Calculated properties

r2SCAN predicts that Be₂ReTa₂ in P4/mbm has an energy above hull (E_hull) of 0.0 meV atom⁻¹, a crystal binding energy relative to isolated atoms of 6.66 eV per atom, a density of states at the Fermi level of 0.29 per eV per atom, a γ_band of 3.40 mJ/(mol K²), a calculated density of 14.44 g/cm^3 and a ΔHf (incl. SOC) of -0.459 eV per atom.
r2SCAN predicts that Zr₅Sc₅Sb₆ in Amm2 has an energy above hull (E_hull) of 0.0 meV atom⁻¹, a crystal binding energy relative to isolated atoms of 4.90 eV per atom, a density of states at the Fermi level of 0.50 per eV per atom, a γ_band of 18.9 mJ/(mol K²), a calculated density of 6.42 g/cm^3 and a ΔHf (incl. SOC) of -0.904 eV per atom.
r2SCAN gives InPt₄Sc₂Si in Amm2 an energy above hull (E_hull) of 104 meV atom⁻¹, a crystal binding energy relative to isolated atoms of 5.76 eV per atom, a density of states at the Fermi level of 0.24 per eV per atom, a γ_band of 4.56 mJ/(mol K²), a calculated density of 12.27 g/cm^3 and a ΔHf (incl. SOC) of -1.005 eV per atom.
r2SCAN gives ZrHf₂C₃ in Pnma an energy above hull (E_hull) of 4 meV atom⁻¹, a crystal binding energy relative to isolated atoms of 7.93 eV per atom, a density of states at the Fermi level of 0.12 per eV per atom, a γ_band of 1.62 mJ/(mol K²), a calculated density of 10.56 g/cm^3 and a ΔHf (incl. SOC) of -1.054 eV per atom.
r2SCAN gives Pd₄Mg₃Sc in P4/mmm an energy above hull (E_hull) of 0.0 meV atom⁻¹, a crystal binding energy relative to isolated atoms of 3.97 eV per atom, a density of states at the Fermi level of 0.34 per eV per atom, a γ_band of 6.40 mJ/(mol K²) and a calculated density of 6.93 g/cm^3.
r2SCAN gives YCe₅S₆ in C2/m an energy above hull (E_hull) of 4 meV atom⁻¹, a crystal binding energy relative to isolated atoms of 5.81 eV per atom, a density of states at the Fermi level of 0.80 per eV per atom, a γ_band of 22.7 mJ/(mol K²) and a calculated density of 5.70 g/cm^3.
r2SCAN gives ordered PdGa₀.₇₅Al₀.₂₅ in R3 an energy above hull (E_hull) of 2 meV atom⁻¹, a crystal binding energy relative to isolated atoms of 4.29 eV per atom, a density of states at the Fermi level of 0.26 per eV per atom, a γ_band of 1.22 mJ/(mol K²) and a calculated density of 9.38 g/cm^3.
r2SCAN+U+rVV10 predicts that Mn₂Rb₃Cl₈ in C2/m has an energy above hull (E_hull) of 93 meV atom⁻¹, a density of states at the Fermi level of 0.30 per eV per atom, a γ_band of 9.4 mJ/(mol K²) and a calculated density of 2.79 g/cm^3.
r2SCAN gives Sn₂Sc₂Ba₂O in I4/mmm an energy above hull (E_hull) of 18 meV atom⁻¹, a crystal binding energy relative to isolated atoms of 4.56 eV per atom, a density of states at the Fermi level of 0.008 per eV per atom, a γ_band of 0.133 mJ/(mol K²), a calculated density of 5.27 g/cm^3 and a ΔHf (incl. SOC) of -1.494 eV per atom.
r2SCAN gives NbPu₃Np₂N₆ in C2/m an energy above hull (E_hull) of 10 meV atom⁻¹, a crystal binding energy relative to isolated atoms of 6.02 eV per atom, a density of states at the Fermi level of 0.44 per eV per atom, a γ_band of 12.4 mJ/(mol K²), a calculated density of 13.48 g/cm^3 and a ΔHf (incl. SOC) of -1.562 eV per atom.
r2SCAN predicts that NiSi in C2/m has an energy above hull (E_hull) of 80 meV atom⁻¹, a crystal binding energy relative to isolated atoms of 5.06 eV per atom, a density of states at the Fermi level of 0.29 per eV per atom, a γ_band of 1.36 mJ/(mol K²) and a calculated density of 6.02 g/cm^3. In experiments on NiSi (Pnma), the Sommerfeld coefficient is 1.73 mJ/(mol K²). In experiments on NiSi (orthorhombic, Pnma), the density is 5.97 g/cm³ (calculated from X-ray lattice constants).
r2SCAN gives Ta2WMn in Fm-3m an energy above hull (E_hull) of 91 meV atom⁻¹, a crystal binding energy relative to isolated atoms of 6.81 eV per atom, a density of states at the Fermi level of 0.49 per eV per atom, a γ_band of 4.60 mJ/(mol K²), a calculated density of 15.92 g/cm^3 and a ΔHf (incl. SOC) of -0.027 eV per atom.